Computed values

Within DFT-r2SCAN, rhombohedral CaAg₄As₂ [#166] is found to have a reflectance at 450 nm of 44 %, a reflectance at 550 nm of 50 %, a reflectance at 633 nm of 50 % and a reflectance at 650 nm of 50 %. a hexagonal SrCuAs(101̄2)/hexagonal SrTa₄O₁₁(112̄0) stack was studied in r²SCAN+rVV10, where its work of separation (WoS) equals 1.41 J/m² and its d_min (film–substrate) equals 1.96 angstrom. the B2 NdCd(100)/cubic BaO(100) contact, fit 2 was studied in r²SCAN+rVV10 with HSE06 band edges (remark: this method failed a lab check: a barrier's change between two metals on one substrate; 4f levels left out), where its Schottky barrier to the conduction band equals 0.226 eV and its Schottky barrier to the valence band equals 3.00 eV. Within DFT-r2SCAN, tetragonal NdTeF [#129] is found to have an average vibrational frequency of the neodymium atoms of 111 cm^-1, an average vibrational frequency of the tellurium atoms of 111 cm^-1 and an average vibrational frequency of the fluorine atoms of 223 cm^-1. Within r²SCAN+U, Rb2MnU3O11 [R-3c] is found to have a magnitude of e²qQ/h at the Mn site of 2.34 MHz and a highest ν_NQR(Mn) of 0.702 MHz. RhPtCu [P3m1] was studied in DFT-r2SCAN, where its distance between the nearest rhodium and copper atoms equals 2.62 angstrom, its NN Rh–Rh separation equals 2.65 angstrom and its distance between the nearest platinum and copper atoms equals 2.66 angstrom. Within r²SCAN+rVV10, rhombohedral MgCdHf₂N₄ [#160] is found to have a crystal density of 9.09 g/cm3 and a cohesive energy Ec of 5.76 eV atom⁻¹. Within DFT-r2SCAN, Cl on O's site in amorphous SrTiO3 (mean over sites, Fermi level at the valence band's top, against Cl2 molecules and O2 molecules) (remark: the same calculation in HSE06 failed its lab check; a learned potential made the glass) is found to have a formation energy in charge state +1 of -0.55 eV, a formation energy in charge state 0 of 2.62 eV and a formation energy in charge state -1 of 6.15 eV. triclinic C₁₀H₉IO₂S [#2] was studied in r²SCAN+rVV10, where its S 3p electron count per atom (filled states) equals 2.8, its occupied S 3p band center relative to the valence band maximum equals -4.89 eV, its I 5p electron count per atom (filled states) equals 4.9 and its occupied I 5p band center relative to the valence band maximum equals -1.52 eV. Within GFN1-xTB (tight binding), tetragonal Pb₄ZnSeTe₄ [#139] is found to have a Voigt–Reuss–Hill shear modulus of 32.00 GPa, a polycrystalline Young's modulus (Hill) of 84.90 GPa, an elastic stiffness constant C11 of 122.1 GPa, an elastic stiffness constant C12 of 102.5 GPa, an elastic stiffness constant C13 of 33.20 GPa and an elastic stiffness constant C33 of 156.4 GPa. tetragonal SnC₉Si₂ [#115] (+3.6% uniaxial strain along [110]) was studied in DFT-HSE06 (remark: doubtful), where its calculated band-gap energy equals 0.53 eV. hexagonal Mg₃Pd₂PtIn₃ [#189] was studied in DFT-r2SCAN, where its absorptive part of the interband relative permittivity at 3 eV equals 9.3 and its absorptive part of the interband relative permittivity at 5 eV equals 6.4. Within DFT-PBEsol, the (11-20) surface of ScPdGa [P-6m2] (6.5 Å film) is found to have an electron work function of 4.39 eV. Ag2NiSn [P4/nmm] was studied in BEEF-vdW, where its B0 equals 81 GPa. orthorhombic GaAlPSb [#17] was studied in DFT-HSE06, where its calculated band-gap energy equals 1.06 eV. Within DFT-r2SCAN, Mn2FeF9 [C2/c] is found to have a largest single-site spin moment (m_max) of 4.310 μ_B. Within DFT-PBEsol, orthorhombic PbCuO₂ [#65] (remark: without LO-TO splitting) is found to have a highest-frequency Γ mode without LO–TO splitting of 499 cm^-1. Within DFT-r2SCAN, hexagonal BaSrIn₄ [#187] is found to have a real relative permittivity (n² − k²) at 633 nm of -12 and an imaginary permittivity ε″ at 633 nm of 31. YAlS3 [Pnma] was studied in DFT-HSE06, where its calculated band-gap energy equals 3.19 eV. tetragonal VRuRh₂ [#123] was studied in DFT-r2SCAN, where its vanadium 3d density of states at the Fermi energy per eV per vanadium atom equals 0.62, its ruthenium 4d density of states at the Fermi energy per eV per ruthenium atom equals 1.15 and its rhodium 4d density of states at the Fermi energy per eV per rhodium atom equals 0.54. A K-on-Ba substitution in trigonal BaCu₂GeS₄ [#152] was studied in r²SCAN with HSE06 band edges, where its (0/-1) charge transition level above the VBM equals 0.10 eV and its (0/-1) charge transition level below the CBM equals 2.29 eV. Within DFT-r2SCAN, the orthorhombic Co₃Ga₂Sb₂(101) surface [#71] is found to have an electron work function of 4.38 eV. Within DFT-r2SCAN, rhombohedral Ta₄Nb₃Co₆ [#166] is found to have a Weiss temperature of -150 K. Ba2MgPd2Al [Ibam] was studied in r²SCAN+rVV10, where its Ba 5p electron count per atom (filled states) equals 6.0, its centroid of the occupied Ba 5p PDOS (EF = 0) equals -14.12 eV, its Pd 4d electron count per atom (filled states) equals 9.6, its centroid of the occupied Pd 4d PDOS (EF = 0) equals -3.30 eV, its Al 3p electron count per atom (filled states) equals 2.4 and its centroid of the occupied Al 3p PDOS (EF = 0) equals -2.98 eV. Within Boltzmann equation in r²SCAN+rVV10, rhombohedral RuOs₃Ge₄ [#146] (temperature: 300) is found to have an average κ_lat (r2SCAN+vdW, 300 K) of 8.2 W/m·K, a lattice thermal conductivity along the least conductive direction at 300 K (BTE, r2SCAN) of 7.91 W/m·K, a ratio of κL in the most conductive direction to that in the least conductive at 300 K (Boltzmann transport, r²SCAN) of 1.11, a mean ratio of phonon line width to phonon frequency at 300 K (DFT-BTE, r2SCAN) of 0.76 % and a proportion of κL due to wave-like phonon tunnelling at 300 K (Boltzmann equation, r2SCAN) of 1.44 %. Within DFT-HSE06, monoclinic Ba₂Cu₃AgO₄ [#12] (at 3 GPa) is found to have a lowest zone-centre optic mode frequency (negative when imaginary) of 38.77 cm^-1. BaMg2Al2N4 [Cm] (at 600 K) was studied in DFT-r2SCAN, where its median free path of the heat carriers equals 23 nm, its median vg of heat-carrying phonons equals 3.5 km s⁻¹ and its τ_median of heat-conducting phonons equals 7.1 ps. When Sr3(PO4)2 (R-3m) is measured, a = 5.378, c = 19.754 Å (diffraction). Within BLYP, alpha-strontium phosphate is found to have a unit-cell parameter a of 5.526 angstrom and a unit-cell parameter c of 20.169 angstrom. Within DFT-r2SCAN, BaY(BO3)2 [R-3] is found to have an oxygen site moment of 0.11 μ_B. Electron carriers in tetragonal Na₃RuH₇ [#136] was studied in HSE06 + spin-orbit coupling, where its Seebeck coefficient (1e+18 cm⁻³ doping, 600 K) equals -628 μV K⁻¹, its Seebeck coefficient (1e+19 cm⁻³ doping, 600 K) equals -430 μV K⁻¹, its Seebeck coefficient (1e+20 cm⁻³ doping, 600 K) equals -234 μV K⁻¹ and its Seebeck coefficient (1e+21 cm⁻³ doping, 600 K) equals -73 μV K⁻¹. the trigonal MgHgSe₂(112̄0) surface [#156] (outermost layer MgHgSe₂, subsurface MgHgSe₂, from the bulk band edges) was studied in r²SCAN+rVV10, where its surface EA equals 5.03 eV. Within r²SCAN+U, triclinic FeGa₂SnO₆ [#1] is found to have a Fe 3d electron count per atom (filled states) of 6.2, an occupied Fe 3d band center relative to the valence band maximum of -3.31 eV, a Ga 4s electron count per atom (filled states) of 0.5, an occupied Ga 4s band center relative to the valence band maximum of -7.69 eV, a Ga 4p electron count per atom (filled states) of 0.8 and an occupied Ga 4p band center relative to the valence band maximum of -5.61 eV.